Calculated properties

## hexagonal CdAg3 in P63/mmc, #194, -0.75% biaxial strain in the (0001) plane
PBEsol results
N(E) within ~0.2 eV of EF: 0.240 states/eV per atom
strain energy Es: 0.849 meV/atom
average of the two in-plane principal stresses (tension taken as positive): -1.147 GPa

## monoclinic Nb3NiSi3 in C2/m, #12
r²SCAN results
electronic density of states at the Fermi level N(EF): 0.49 per eV per atom

## tetragonal Cs2SrCuCl6 in I4/mmm, #139
r2SCAN+rVV10 results
DOS effective mass md* of the conduction band: 12 m_0
effective density of states in the conduction band at 300 K: 9.8e+20 per cm³
energy of the next same-spin conduction band above the lowest conduction band: 4.13 eV
mh*: 8.3 m_0
hole DOS effective mass: 10 m_0
effective density of states in the valence band at 300 K: 8.1e+20 per cm³

## orthorhombic WHfSi2 in Imm2, #44
SevenNet-l3i5 (machine-learned potential) results
lowest zone-centre optic mode frequency (negative when imaginary): -63.55 cm⁻¹

## orthorhombic InGaS2Se in Cmc21, #36
r2SCAN+D3(BJ)-ATM results
CBM effective mass: 0.21 m_0

## TiNiGa in P-62m
r²SCAN results
average volume per atom: 14 Å^3/atom
measured: volume = 14.08 Å³/atom (diffraction)

## Pt5InAs in P4/mmm
r²SCAN results
resistivity–mean free path product along the worst axis: 48.3 ×10⁻¹⁶ Ω m²

## monoclinic K5NaO3 in C2/m, #12
r²SCAN results
splitting of the top two valence bands: 0.00 eV

## monoclinic WCr5 in C2/m, #12
PBEsol results
lowest zone-centre optic mode frequency (negative when imaginary): 159.1 cm⁻¹

## UO2F2, substitutional H on the F site in a sheet, 1 in 14
r²SCAN results
electron affinity (EA): 6.4 eV

## tetragonal Sc2Ir5ZnSi2 in P4/mbm, #127
r²SCAN results
resistivity–mean free path product along the worst axis: 74.9 ×10⁻¹⁶ Ω m²

## CdH12TeO9 in R3
TASK results
calculated E_gap: 5.7 eV